Calculated properties

Compound; Symmetry; Case; Theory; Remark; Result; expt.
La2SnO2S3; Pnma; -; r2SCAN meta-GGA; -; "heat capacity at 50 K and constant volume 48.8 J/(mol K); heat capacity at 100 K and constant volume 102.4 J/(mol K); heat capacity at 200 K and constant volume 156.8 J/(mol K); heat capacity at 298 K and constant volume 177.6 J/(mol K); heat capacity at 600 K and constant volume 193.6 J/(mol K); heat capacity at 1000 K and constant volume 197.6 J/(mol K)"; -
Rb2HCl; P4/mmm; -; DFT-LDA; -; "linear CTE α_avg (300 K) 29.25 ppm/K; average Grüneisen parameter at 300 K 1.330; constant-pressure heat capacity at 300 K 93.56 J/(mol K); absolute entropy at 298.15 K 159.40 J/(mol K)"; -
CuAsSe4; C2/m; +5.4% shear, axes [100] and [010]; PBEsol+DMFT; -; Sommerfeld coefficient γ 7.494 mJ/(mol K²); -
Sr2LaCu3O7; Pmmm; -; r2SCAN meta-GGA; -; "energy above hull (E_hull) 29 meV per atom; cohesive energy E_c 5.04 eV atom⁻¹; density of states at the Fermi energy 0.19 per eV per atom; Sommerfeld constant without mass enhancement 5.7 mJ/(mol K²); density ρ 6.07 g/cm3"; -
MoIr2Co; Cmcm; -; PBEsol+DMFT; -; Sommerfeld coefficient γ 11.388 mJ/(mol K²); -
Fe4Ni2GeSi; P-4m2; -; r2SCAN meta-GGA; -; "energy above hull (E_hull) 29 meV per atom; cohesive energy E_c 4.78 eV atom⁻¹; density of states at the Fermi energy 0.43 per eV per atom; Sommerfeld constant without mass enhancement 8.16 mJ/(mol K²); density ρ 8.01 g/cm3"; -
C2H4O2N2; P21/c; -; r²SCAN+rVV10; -; "heat capacity at 50 K and constant volume 23 J/(mol K); heat capacity at 100 K and constant volume 49 J/(mol K); heat capacity at 200 K and constant volume 77 J/(mol K); heat capacity at 298 K and constant volume 99 J/(mol K); heat capacity at 600 K and constant volume 155 J/(mol K); heat capacity at 1000 K and constant volume 195 J/(mol K)"; heat capacity = 99.12 J/(mol K) (298.15 K, quoted from NIST WebBook)
amorphous C0.95B0.05 (density 3.021 g/cm³); -; -; r²SCAN+rVV10; a learned potential made the glass; "phonon contribution to the entropy at 300 K 0.473 k_B per atom; zero-point energy per atom 165 meV per atom"; -
hexagonal VSi2; -; -; a learned potential, harmonic, at constant volume, without any electrons' part, on a structure that the potential relaxed and DFT didn't; -; harmonic vibrational heat capacity at T = 298 K using a machine-learning force field (MLFF) 62.4 J/(mol K); heat capacity = 63.45 J/(mol K) (298.15 K)
V2O3; C2/c; -; r²SCAN+U; -; "vib. entropy (50 K) 1.5 J/(mol K); vib. entropy (100 K) 11.0 J/(mol K); vib. entropy (200 K) 43.5 J/(mol K); vib. entropy (298 K) 76.0 J/(mol K); vib. entropy (600 K) 150.0 J/(mol K); vib. entropy (1000 K) 210.5 J/(mol K)"; V2O3 (R-3c): standard entropy = 98.3 J/(mol K) (298 K)
Pd8Cu2Al; C2/m; -; r2SCAN meta-GGA; -; "energy above hull (E_hull) 25 meV per atom; cohesive energy E_c 4.29 eV atom⁻¹; density of states at the Fermi energy 0.80 per eV per atom; Sommerfeld constant without mass enhancement 20.8 mJ/(mol K²); density ρ 10.69 g/cm3"; -
Ti2NiPd; Pmm2; -; r²SCAN+DMFT at 600 K with a fixed double counting; -; "magnetic-ion contribution to the states at the poorer edge of the DMFT gap (0 if there is no gap or a wide band sets it) 0.00 %; electronic heat capacity coefficient by DMFT 12 mJ/(mol K²)"; -
CaPd2Si2; P4/nmm; -; r2SCAN meta-GGA; -; "energy above hull (E_hull) 50 meV per atom; cohesive energy E_c 4.69 eV atom⁻¹; density of states at the Fermi energy 0.42 per eV per atom; Sommerfeld constant without mass enhancement 4.90 mJ/(mol K²); density ρ 5.88 g/cm3"; -
Co2Cu2Al; I4/mmm; -; PBEsol+DMFT; -; Sommerfeld coefficient γ 27.625 mJ/(mol K²); -
Y5AsS4; I4/m; element: Y; r²SCAN, harmonic; -; "ω_upper/ω_lower of the lowest phonon gap (r2SCAN, 1 if none) 1.19; r2SCAN zero-point vibrational energy 34.5 meV per atom; vibrational contribution to the entropy at 298 K using the r²SCAN functional 312 J/(mol K); r2SCAN Y-projected mean phonon frequency ⟨ω⟩ 131 cm⁻¹; r²SCAN average force constant of yttrium 105 N/m; square root of the one-axis MSD of yttrium atoms at 0 K calculated with the r²SCAN functional 0.0404 angstrom"; -
MgZr5In3; P63/mcm; -; r2SCAN meta-GGA; -; "energy above hull (E_hull) 8 meV per atom; cohesive energy E_c 4.48 eV atom⁻¹; density of states at the Fermi energy 0.74 per eV per atom; Sommerfeld constant without mass enhancement 15.75 mJ/(mol K²); density ρ 6.86 g/cm3"; -